Experimental results

Experiments find that Cu2MnAl (bcc, Fm-3m, Z = 4, 298 K) has a cell volume of 211.7 Å³. Experiment gives C5H10N3Cl (P212121, 76 atoms per cell, 100 K, diffraction) a cell volume of 714.2 Å³. Experiment gives C19H20INO3 (P1, 44 atoms per cell, 100 K, diffraction) a cell volume of 441 Å³. Experiments find that Ca (hcp, P63/mmc, 2 atoms per cell, 723 K) has a cell volume of 89.44 Å³. Experiment gives GeTe (rhombohedral, R3m, 6 atoms per cell, hexagonal axes) a cell volume of 159.5 Å³. Experiments find that PH6CNO3 (Pbca, Z = 8, 85 K, diffraction) has a cell volume of 824.9 Å³. Experiment gives KAgC2N2 (P-31c, 36 atoms per cell, diffraction) a cell volume of 828.7 Å³. Experiment gives CeScSi (Ca2As type, I4/mmm, 12 atoms per cell) a cell volume of 291.1 Å³.